DFT results

Ni6PdPt in P-3m1, 2 + 2 superlattice / r²SCAN / total magnetic moment per atom 0.71 μB/atom
Al6La5Y in Immm / r²SCAN / ε″ (interband, 3 eV) 13 / ε″ (interband, 5 eV) 4.8
MoSe10Ta4 in Cm / r2SCAN+rVV10 / resistivity × MFP, worst axis 142 ×10⁻¹⁶ Ω m² / current spin polarisation P 59 %
Au4Ta in I4/mmm / r²SCAN / minimum tantalum–gold bond distance d_min 2.85 Å / distance between nearest gold atoms 2.92 Å
BaAl2Te4 in I422 / r2SCAN+rVV10 / mean atomic volume 35.1 Å³ per atom [measured: BaAl2Te4 (P4/nbm): volume = 34.77 Å³/atom (diffraction)]
Al2BGaN4 in R3m / GGA-PBEsol (remark: without LO-TO splitting) / highest phonon wavenumber at q = 0 (without LO–TO splitting) 1097 cm-1
NSc2Ti(103) slab in Immm / r2SCAN+rVV10 / surface energy γ 1.70 J/m2
I2Sr2Te in P-3m1, +1% biaxial strain in the (0001) plane / vdW-DF-cx / mean atomic volume 41.6 Å³ per atom
D023 Al3Hf / r²SCAN / formation energy from the elements -0.44 eV/atom [measured: formation enthalpy = -148 kJ/mol (powder, 300 K, high-temperature direct drop calorimetry)]
O2PbPt in Imma / r²SCAN / effective mass of holes in the c direction 0.32 m_0 / effective mass of holes in the a direction 0.34 m_0 / hole effective mass along the b axis 0.51 m_0
N2TiW in P41 / r²SCAN / mass density 11.03 g/cm3 / cohesive energy per atom 6.75 eV/atom
Ag2S4SrV in I222 / r²SCAN / C44 16.2 GPa / C55 13.7 GPa / C66 18.6 GPa
Ca3NSb in P63/mmc / WC / electron effective mass m* 0.43 m_0
C6Si5Sn in P3m1, -0.8% biaxial strain in the (0001) plane / PET-OMat-S+D3(BJ) (machine-learned potential) / strain energy per atom 2.307 meV/atom / mean in-plane stress (negative in compression) -4.171 GPa
PdS2SeSn in C2/m / r2SCAN+rVV10 (remark: without LO-TO splitting) / highest phonon wavenumber at q = 0 (without LO–TO splitting) 373 cm-1
Pb2SSe2Sn in P-3m1 / DFT-LDA / calculated band gap 0.00 eV